DFT results

compound, symmetry, system, theory, remark, result, experiment
C7H4N2F2, P-1, -, r2SCAN+rVV10, -, volume 10.4 Å³/atom, "volume 11.32 Å³/atom (150 K, diffraction)"
BaHfN2, P4/nmm, Hf self-interstitial, r2SCAN with HSE06 band edges, further charges may be stable, transition level above valence band (+1/0) 2.28 eV; transition level below conduction band (+1/0) 0.01 eV, -
CsRbO, R3m, "(11-20) surface, 10.3 Å film", GGA-PBEsol, -, mean distance to the nearest neighbour 2.613 Å; distance between the film's outermost nuclei 8.678 Å; shortest distance between two atoms 2.508 Å, -
hexagonal perovskite Ba5Nb4O15, -, -, r²SCAN, -, Frohlich coupling (hole) 7.2; Frohlich coupling (electron) 3.5, -